DFT results

When MnSiO3 (manganese metasilicate) [R-3] is calculated with PBEsol+SOC, the net magnetization is 0.0 Bohr magnetons per atom.
We ran PBEsol+SOC on awaruite (Ni3Fe) and found that its net magnetization is 1.2 Bohr magnetons per atom. In the lab, it shows a saturation moment per atom of 1.183 μB (magnetic induction).
When Bi12TaO20 [I23] is calculated with r2SCAN+rVV10, the net magnetization is 0.0 Bohr magnetons per atom.
We ran DFT (PBEsol) on ErRu2GaC [Cmcm] and found that its net magnetization is 0.5 Bohr magnetons per atom.
We ran r2SCAN meta-GGA on BiCd2ZrO6 [R3] and found that its net magnetization is 0.1 Bohr magnetons per atom.
When CsCeCdS3 [Cmcm] is calculated with r2SCAN+rVV10, the net magnetization is 0.0 Bohr magnetons per atom.
We ran r2SCAN meta-GGA on MnGa4 [Im-3m] and found that its net magnetization is 0.0 Bohr magnetons per atom.
We ran r2SCANh on CoNb2O6 [Pbcn] and found that its net magnetization is 0.3 Bohr magnetons per atom.
When Ni2GaSi2 [P63/mmc] is calculated with r2SCAN meta-GGA, the net magnetization is 0.0 Bohr magnetons per atom.
We ran r2SCAN meta-GGA on Hg2Hf7O16 [R-3] and found that its net magnetization is 0.0 Bohr magnetons per atom.
We ran r2SCAN meta-GGA on Mn3Fe [P4/mmm] and found that its net magnetization is 1.2 Bohr magnetons per atom.
We ran SCAN+rVV10 on KReF6 [Fm-3m] and found that its net magnetization is 0.2 Bohr magnetons per atom.